Simulation summary

| Compound | Space group | System | Theory | Remark | Result | measured |
|---|---|---|---|---|---|---|
| K3Ni6Ge2P4 | Cm | - | PBEsol, fully quasi-harmonic | - | mean linear thermal expansion at 300 K in the full quasi-harmonic approximation by PBEsol 18.8 10⁻⁶/K | - |
| Li3BiS3 | P21/m | - | HSE06 | - | calculated least direct gap 1.25 eV | - |
| NbOBrCl | C2/c | gap: HSE06, wavelength: 496, thickness: 500 | an independent-particle absorption spectrum (r²SCAN, shifted to HSE06's gap) | - | calculated height of the onset of absorption above the band gap 0.32 eV; refractive index at 496 nm 2.49; birefringence at 496 nm 0.786 | - |
| Y3C2 | P-3m1 | - | r²SCAN+rVV10 | - | energy of formation -0.43 eV per atom | - |
| K2Pt5Cl12 | P-1 | - | r²SCAN+rVV10 | - | density 5.32 g/cm³; cohesive energy 3.44 eV/atom | - |
| RbAsO2 | I-4 | - | PBEsol | - | volume 20.9 Å³ per atom | RbAsO2 (Pbcm): volume 19.13 Å³/atom (diffraction) |
| NaLi5O3 | Imm2 | - | r2SCAN | - | density 2.12 g/cm³; cohesive energy 3.76 eV/atom | - |
| 12 µm of 2H-GaN, doped to 5e15 cm⁻³ | - | - | Golden-rule ionisation rates on PBE orbitals with energies corrected to HSE06 | - | holes' ionisation threshold 4.49 eV | - |
| Tl2BiGaTe4 | I-42m | - | r²SCAN+rVV10 | - | calculated band gap 0.45 eV | - |
| V3SbH4 | P4/mmm | - | r2SCAN | - | volume 9.9 Å³ per atom | - |
| AgHg2InTe4 | I-42m | - | HSEsol | - | energy of formation -0.32 eV per atom | - |
| SrMg2Bi2 | P-3m1 | - | PET-OMAD-S (machine-learned potential) | - | volume 31.3 Å³ per atom | - |
| CsBaSb | Pnma | - | r²SCAN+rVV10 | - | net moment 0.00 μB per atom | - |
| CF | P-3m1 | - | r²SCAN+rVV10 | - | net moment 0.00 μB per atom | - |
| MoNCl | C2/m | - | vdW-DF-cx | - | energy of formation -0.56 eV per atom | - |
| Li4NCl | R-3m | - | r²SCAN+rVV10 | - | bulk modulus 44 GPa | - |
| In3SnPSe3 | P3m1 | - | rev-vdW-DF2 | - | energy of formation -0.37 eV per atom | - |
| SrTa2Cl12 | I4_1/a | treated as non-magnetic | r²SCAN+rVV10 | - | energy of formation -1.86 eV per atom | - |
| TiMo3 | P2/m | - | EAM (force field) | - | lowest optical phonon at the zone centre (negative if imaginary) 139.4 cm⁻¹ | - |
| zinc-blende BeS | F-43m | - | r2SCAN | - | shear modulus (Hill average) 69.05 GPa; Young's modulus (Hill average) 167.1 GPa; elastic constant C11 162.1 GPa; elastic constant C12 62.83 GPa; elastic constant C44 86.18 GPa | - |
| γ-SnF2 | - | - | r²SCAN+rVV10, an upper bound | - | depth of the polar well 0.0 meV per atom; barrier to reversing the polarisation 0.0 meV per atom | - |
| CeMoN3 | R-3c | - | r2SCAN | - | density 7.61 g/cm³; energy above competing phases 32 meV/atom; cohesive energy 5.86 eV/atom; states at Fermi level 0.72 per eV per atom | - |
| CsLi3O2 | C2/m | - | r2SCAN | - | density 3.77 g/cm³; cohesive energy 3.52 eV/atom | - |
| Hf2TiVO8 | C222 | - | LDA | doubtful: it includes the strain energy of another functional's geometry | energy of mixing from Ti3VO8 and Hf3VO8 in the C222 structure 13.31 meV/atom | - |
| MnO2 | Pa-3 | double counting: following, kelvin: 600 | PBEsol+DMFT at 600 K, paramagnetic | - | gap of the paramagnet by DMFT 3.9 eV; paramagnet's largest lasting local moment along one axis by DMFT 4.8 μB; largest instantaneous local moment along one axis by DMFT 4.86 μB | MnO2 (pyrolusite, P42/mnm): band gap 0.25 eV |
| CeN | Fm-3m | (100) surface | r²SCAN+rVV10 | - | work function 2.00 eV | - |
| Ca2ZnP2 | I4/mmm | - | PET-OMat-S (machine-learned potential) | - | bulk modulus 41 GPa | - |
| La2Ni2In | Cmmm | - | r2SCAN | - | net moment 0.00 μB per atom | - |
| BaCu2Se2 | I4/mmm | - | PBEsol | without LO-TO splitting | top optical phonon 184 cm⁻¹ | - |
| Ga2TeSe | P-3m1 | sheet, 3 layers | PBEsol+D3 | - | cleavage energy 0.33 J/m² | - |
| BAl2P2As | I-4m2 | - | SCAN | without LO-TO splitting | top optical phonon 650 cm⁻¹ | - |
| Li15Mg2Si3 | R-3m | - | PBE | - | energy of formation -0.17 eV per atom | - |